Calculations on Cd2Zr3O8 [C2/m] with HSE06 yield a computed minimum direct energy gap of 4.951 eV, a shear modulus (VRH average) of 36.26 GPa, an E_VRH of 99.12 GPa, a Voigt-Reuss-Hill Poisson ratio ν_VRH of 0.367, an aggregate compressional wave velocity V_P of 5.524 km s⁻¹ and a polycrystalline transverse sound velocity of 2.534 km s⁻¹.

With LDA+U, we obtain for CaMo2O4 [I41/amd] a computed minimum direct energy gap of 1.637 eV.

Calculations on triclinic ordered In0.5Ga0.5BP2 [P1] with PBE0 yield a computed minimum direct energy gap of 1.948 eV.

With GW (G₀W₀@HSE06), we obtain for hexagonal BaGe3O4 [P-62c] (under biaxial strain of +2.4% in the (10-10) plane) a computed minimum direct energy gap of 3.831 eV.

Calculations on YHf2TaO8 [I-4m2] with DD-RSH-CAM yield a computed minimum direct energy gap of 5.865 eV.

Calculations on rhombohedral GaBPAs [R3m] (under biaxial strain of -1.2% in the (0001) plane) with HSE06 yield a computed minimum direct energy gap of 2.191 eV, a total energy per atom referenced to zero strain of 3.919 meV/atom and a direction-averaged in-plane stress σ_ip (positive for tension) of -3.083 GPa.

Calculations on AlB2P2As [I-4m2] (+3% biaxial strain in the (100) plane) with PBEsol yield a computed minimum direct energy gap of 0.413 eV.

Calculations on Sb2SSe2 [C2/m] (at 0.5 GPa) with HSE06+D3(BJ) yield a computed minimum direct energy gap of 1.191 eV. As measured, Sb2SSe2 (alloy, Pnma) has a band gap of 1.25 eV (nanostructure, optical absorption).

Calculations on orthorhombic Y2SSe2 [Immm] (under biaxial strain of -1.5% in the (100) plane) with DD-r2SCANH yield a computed minimum direct energy gap of 2.722 eV.

Calculations on monoclinic BeZnSe2 [Cm] with r2SCAN0 yield a computed minimum direct energy gap of 4.484 eV.

Calculations on trigonal LaLuAl2O6 [P-3m1] (P = 20 GPa) with PBEsol yield a computed minimum direct energy gap of 3.971 eV.

Calculations on tetragonal ordered Ga0.5Al0.5N [P-4m2] ((001)-plane biaxial strain: +1.6%, cell clamped out of plane) with GW (G₀W₀@r2SCAN) (remark: doubtful: the differences between the cells may be largely numerical noise or rounding) yield a computed minimum direct energy gap of 4.086 eV.